Simulation summary

1. AlB2-type WB2: TM calculated band-gap energy 0.00 eV; vs measured: WB2 (P63/mmc): band gap = 0 eV (metallic, no gap)
2. W2CuBiO8 (space group P-1, No. 2): HSE06 calculated band-gap energy 2.36 eV; vs measured: smallest direct gap = 1.97 eV (triclinic, powder, steady-state photoluminescence)
3. InBa2O3F (space group P4/nmm, No. 129): HSE06 calculated band-gap energy 3.62 eV; vs measured: band gap = 4.28 eV (powder, diffuse reflectance)
4. chalcopyrite BeSiN2: HSE06 calculated band-gap energy 4.87 eV